Simulation summary

C₆H₆OS₄ (Cc, monoclinic) by HSE06 => calculated E_gap 3.67 eV
ruthenium vanadium oxide (Ru₂VO₆) (P4₂/mnm, tetragonal) by rMS-RPBEl => calculated E_gap 0.00 eV
ScAlN2 (R-3m), at 8 GPa by HSE06 => calculated E_gap 1.79 eV
sodium magnesium niobium arsenide (NaMg₃NbAs₄) (P4̄3m, cubic) by HSE06 => calculated E_gap 1.88 eV
intermetallic Y₂In₃Ga₃ (Pmmm, orthorhombic) by r²SCAN => calculated E_gap 0.00 eV
Rb2SnO2S (Cmcm) by HSE06 => calculated E_gap 3.44 eV
Ga₃AlP₂SbAs (P1, triclinic) by ωB97X => calculated E_gap 5.24 eV
intermetallic La₆FeRh₂ (P2₁/c, monoclinic) by r²SCAN => calculated E_gap 0.00 eV
La₃AsS₅Br₂ (Cc, monoclinic) by r2SCAN+rVV10 => calculated E_gap 2.46 eV; vs measured: band gap = 2.83 eV (monoclinic, Pr3AsS5Cl2 type, powder, 300 K, UV-Vis diffuse reflectance)
calcium lanthanum selenide (Ca₃LaSe₄) (Cmmm, orthorhombic), -2.25% uniaxial deformation along [010] by vdW-DF-cx => calculated E_gap 0.00 eV
TeSe2 (P1) by HSE06 => calculated E_gap 1.03 eV
intermetallic Ti₃Cu₄In₂ (P3̄m1, trigonal) by r²SCAN => calculated E_gap 0.00 eV